Simulation summary

compound & space group & system & functional & remark & net magnetization [μB per atom] & expt. \\
\hline
Ru7TiO16 & Immm, orthorhombic & - & DFT (r2SCAN) & - & 0.08 & - \\
Sc11Cu4Al9 & Cmmm & - & DFT (r2SCAN) & - & 0.00 & - \\
SnFe2Ti & Fm-3m, cubic & constrained to the TiRu2Sn lattice & v2-sregTM & doubtful & 0.72 & - \\
RhLuBa2O6 & Fm-3m, cubic & - & DFT (r2SCAN) & - & 0.20 & - \\
Ta2MoO7 & P21/c & - & DFT (r2SCAN) & - & 0.00 & - \\
HfNbSn & I4mm & - & DFT (r2SCAN) & - & 0.00 & - \\
HgGdCsSe3 & Cmcm, orthorhombic & - & DFT (r2SCAN) & in its own antiferromagnetic order & 0.00 & - \\
Heusler TiCo2Mn & Fm-3m, cubic & - & PBEsol+SOC & - & 1.24 & - \\
Ni7Au & Fm-3m & - & DFT (r2SCAN) & - & 0.63 & - \\
TaAgSb2Te6 & P1, triclinic & - & r2SCAN+rVV10 & - & 0.00 & - \\
Cr2MnO8 & P-3, trigonal & freestanding sheet, number of layers: 1 & DFT (r2SCAN) & - & 0.27 & - \\
G-Ce2Si2O7 & - & - & r2SCAN+U & - & 0.18 & - \\
Au5PtRuFe & Pmm2, orthorhombic & - & DFT (r2SCAN) & - & 0.68 & - \\
CrRbS2O8 & P-3, trigonal & constrained to the KCrS2O8 lattice & DD-r2SCANH & - & 0.25 & unstrained CrRbS2O8 (P-3): saturation moment per atom = 0.25 μB (powder, 1.8 K, magnetisation against field) \\
NiMg3O4 & Pm-3m, cubic & - & r2SCAN+U & - & 0.00 & - \\
NbSe3 & P2_1/m, monoclinic & - & rVV10 & - & 0.00 & - \\
ReV11Si4 & P-42m, tetragonal & - & DFT (r2SCAN) & - & 0.00 & - \\
CsCrP2O8 & C2/m, monoclinic & - & r2SCAN+U & - & 0.08 & - \\
Zn2CoMn & I4/mmm, tetragonal & under 3 GPa & DFT-LDA & - & 1.07 & - \\
Hf3SnC & Cmcm & - & DFT (PBEsol) & - & 0.00 & - \\
ZrSc3N4 & P6_3/mmc, hexagonal & - & DFT (r2SCAN) & - & 0.00 & - \\
Hf3Co2Ni & Cmmm & - & DFT (r2SCAN) & - & 0.09 & - \\
MoN2F4 & P-1, triclinic & +1.6% [100] uniaxial strain & LDA+SOC & - & 0.28 & - \\
In2NbTi2 & C2/m, monoclinic & - & DFT (r2SCAN) & - & 0.00 & - \\